Simulation summary

At the rev-vdW-DF2 level, Re₃S₂Se₂Te₂ [P3m1] shows a mean atomic volume of 21.4 A^3/atom. At the hybrid DFT (HSE06) level, Y2BiO2 [I4/mmm] shows a mean atomic volume of 20.1 A^3/atom. At the hybrid DFT (HSE06) level, HfNb₂Ni₆Ga₃ [Immm] shows a mean atomic volume of 13.3 A^3/atom. At the DFT-PBEsol level, CuIn₅S₄Se₄ [P4̄2m] shows a mean atomic volume of 25.4 A^3/atom. At the DFT-PBEsol level, V5MoFe4 [P4/mmm] shows a mean atomic volume of 12.0 A^3/atom. According to DFT (r2SCAN), Mg3Au2Al [Immm] has a mean atomic volume of 19.1 A^3/atom. At the DFT (r2SCAN) level, Rh₂Pt₅ [C2/m] shows a mean atomic volume of 15.0 A^3/atom. According to DFT-PBEsol, MgLi₂SiSe₄ [I4̄2m] has a mean atomic volume of 23.1 A^3/atom. In the lab, Co2P (Pnma) shows a volume of 10.92 Å³/atom (diffraction). According to DFT-PBEsol, Co₂P [Fm3̄m] has a mean atomic volume of 11.0 A^3/atom. At the DFT (r2SCAN) level, a random solid solution of Zn₀.₂₅Mg₀.₇₅GeAs₂ [I4̄2d] shows a mean atomic volume of 24.1 A^3/atom.